ZrAuZn4 in P6/mmm, +1.6% biaxial strain in the (11-20) plane by r²SCAN => lowest optical phonon at the zone centre (negative if imaginary) 62.96 cm⁻¹
hexagonal CaScCF in P63mc by r²SCAN => net moment 0.00 μB/atom
Y2GeO5 in C2/c by r²SCAN => volume 14.1 Å³/atom; vs observed: volume 14.09 Å³/atom (300 K, diffraction)
tetragonal NbV3Mo4 in P4/mmm by r²SCAN => electrons per atom (filled shells, Nb 4d) 4.3, band centre from the Fermi level (filled shells, Nb 4d) -2.29 eV, electrons per atom (filled shells, V 3d) 3.8, band centre from the Fermi level (filled shells, V 3d) -1.57 eV, electrons per atom (filled shells, Mo 4d) 5.3, band centre from the Fermi level (filled shells, Mo 4d) -2.11 eV
Mg2PbN in R-3m by r²SCAN => root-mean-square Fermi velocity 9.31 10⁵ m/s, plasma frequency along a 7.02 eV, plasma frequency along b 7.02 eV, plasma frequency along c 2.43 eV
tetragonal Sc2GaAlN4 in P4/mmm by HSE => lattice constant a 3.068 Å, lattice constant c 8.709 Å, density 4.915 g/cm³, mean distance to the nearest neighbour 2.137 Å, shortest distance from N to its first shell of neighbours 2.106 Å, longest distance from N to its first shell of neighbours 2.248 Å
Ho2C2Te in C2/c by r²SCAN => density 8.11 g/cm³, energy above competing phases -22 meV/atom, states at Fermi level 0.19 per eV per atom
trigonal CeGaSbO6 in P312 by r²SCAN => bulk modulus 175 GPa